DFT results

SrRu$_{2}$O$_{6}$ (Pnma) | DFT (r2SCAN) | max. atomic moment: 1.25 Bohr magnetons | saturation magnetization: 0.00 T | energy change from FM to the most stable non-FM ordering: -229 meV per magnetic atom; vs observed: SrRu2O6 (P-31m): ordered moment = 1.4 μB (for Ru, roughly)